PBEsol gives Ba2ScFeO6 [P4/mmm] (spins parallel) a lattice constant a of 5.601 Å, a lattice constant c of 4.061 Å, a density of 6.145 g/cm³ and a mean distance to the nearest neighbour of 2.088 Å.
Measurements on SnS2 (P-3m1) find a = 3.65, c = 5.88 Å (hexagonal). rev-vdW-DF2 predicts that berndtite (tin disulfide) [P-3m1] has a lattice constant a of 3.688 Å and a lattice constant c of 5.882 Å.
When BaPbO3 (perovskite, Pm-3m) is measured, the density is 8.3 g/cm³. HSE06 predicts that tetragonal barium metaplumbate [I4/mcm] has a lattice constant a of 5.990 Å, a lattice constant c of 8.651 Å, a density of 8.399 g/cm³, a mean distance to the nearest neighbour of 2.278 Å and a mean distance from Ba to its 8 nearest neighbours of 2.880 Å.
r²SCAN gives AlAs3In6P4 [Cm] a lattice constant a of 7.258 Å, a lattice constant b of 4.190 Å and a lattice constant c of 24.13 Å.
r²SCAN gives Ca2Pt2GaSn3 [Cm] (at 1 GPa) a lattice constant a of 10.75 Å, a lattice constant b of 4.382 Å, a lattice constant c of 7.327 Å, a density of 8.625 g/cm³, a mean distance to the nearest neighbour of 2.775 Å and a shortest distance from Ca to its first shell of neighbours of 2.954 Å.
r²SCAN predicts that Co2TiZr [Fm-3m] ((111) biaxial strain, ε = -0.8%) has a lattice constant a of 6.193 Å, a density of 7.187 g/cm³, a mean distance to the nearest neighbour of 2.671 Å, a shortest distance from Zr to its first shell of neighbours of 2.676 Å, a longest distance from Zr to its first shell of neighbours of 2.700 Å and a strain normal to the (111) plane of 0.722 %.
r²SCAN predicts that Fe5Ga7Sc [Imm2] has a lattice constant a of 5.024 Å, a lattice constant b of 8.568 Å and a lattice constant c of 8.572 Å.
HSE06 predicts that Cd3Zn3S2Se4 [P3m1] has a lattice constant a of 4.112 Å, a lattice constant c of 20.38 Å, a density of 5.081 g/cm³ and a mean distance to the nearest neighbour of 2.481 Å.
r²SCAN gives lead replacing germanium (site 1 of 5) in Ge5Si2Sn5 [P3m1] (1 in every 15 substituted) a lattice constant a of 4.256 Å, a lattice constant c of 21.20 Å, a mean distance from the doped site to its 4 nearest neighbours of 2.817 Å and a change in volume per atom of 1.726 %.
r²SCAN predicts that Al2GaNP2 [Imm2] (under an applied pressure of 6 GPa) has a lattice constant a of 3.573 Å, a lattice constant b of 10.78 Å, a lattice constant c of 4.969 Å, a density of 3.463 g/cm³, a mean distance to the nearest neighbour of 2.040 Å and a shortest distance from Al to its first shell of neighbours of 1.861 Å.
In the lab, CsAu (Pm-3m) shows a = 4.262 Å (diffraction). B3LYP gives CsCl-type cesium auride [Pm-3m] a lattice constant a of 4.522 Å.
PBEsol gives a (001)-oriented film of AuPd3Sn (around 9 Å in thickness, indices relative to the ordered structure's axes) a lattice constant a of 4.727 Å, a lattice constant b of 7.750 Å, a mean distance to the nearest neighbour of 2.723 Å and a height between the outermost atoms of 7.073 Å.
PBEsol gives a (110)-oriented film of Au5CaLa4 (parent-cubic {110} orientation, with a thickness of about 10 Å) a lattice constant a of 5.215 Å, a lattice constant b of 18.56 Å, a mean distance to the nearest neighbour of 3.033 Å and a height between the outermost atoms of 8.155 Å.
Experimentally, HfSe3 (P21/m) has a = 5.379 Å (295 K, powder X-ray diffraction, on the paper's own axes). r²SCAN+D3(BJ) gives hafnium triselenide [P21/m] (+0.75% strain applied along the [010] axis) a lattice constant a of 5.392 Å, a lattice constant b of 3.752 Å, a lattice constant c of 9.440 Å, a density of 7.288 g/cm³, a mean distance to the nearest neighbour of 2.533 Å and a shortest distance from Hf to its first shell of neighbours of 2.712 Å.
r²SCAN gives vanadium at a substitutional site (site 2 of 3) in open-framework silicon (Si24) (1 in every 36 substituted) a lattice constant a of 3.819 Å, a lattice constant b of 10.73 Å, a lattice constant c of 12.77 Å, a mean distance from the doped site to its 4 nearest neighbours of 2.462 Å and a change in volume per atom of 0.545 %.
r²SCAN predicts that AsCdP [C2] (under an applied pressure of 1.5 GPa) has a lattice constant a of 7.368 Å, a lattice constant b of 5.625 Å, a lattice constant c of 6.326 Å, a density of 5.794 g/cm³, a mean distance to the nearest neighbour of 2.485 Å and a shortest distance from Cd to its first shell of neighbours of 2.828 Å.